Calculated properties

CsNaTl2Br8 (I-4, #82) was studied in r²SCAN, where its electronic band gap at the r2SCAN level without SOC equals 1.92 eV.

AgICl2 (C2/m, #12) was studied in r²SCAN, where its electronic band gap at the r2SCAN level without SOC equals 0.92 eV.

Within r²SCAN, HfTaO3N (P2_1, #4) is found to have an electronic band gap at the r2SCAN level without SOC of 3.33 eV. In the lab, Ta0.5Hf0.5N0.5O1.5 (alloy, P21/c) shows a band gap of 2.27 eV (diffuse reflectance).

C11H19ClN2Pd (P-1, #2) was studied in r²SCAN, where its electronic band gap at the r2SCAN level without SOC equals 2.76 eV.

Within r²SCAN, KTl3Cr2O8 (P-3m1) is found to have an electronic band gap at the r2SCAN level without SOC of 2.56 eV.

TaSbO4 (Cmc2_1, #36) was studied in r²SCAN, where its electronic band gap at the r2SCAN level without SOC equals 3.06 eV. Measurements on TaSbO4 (Pna21) find a band gap of 3.7 eV (powder, diffuse reflectance).

Cu2TiS3 (Cc, #9) was studied in r²SCAN, where its electronic band gap at the r2SCAN level without SOC equals 0.67 eV.

SrYCuSeS2 (Cmcm, #63) was studied in r²SCAN, where its electronic band gap at the r2SCAN level without SOC equals 1.49 eV.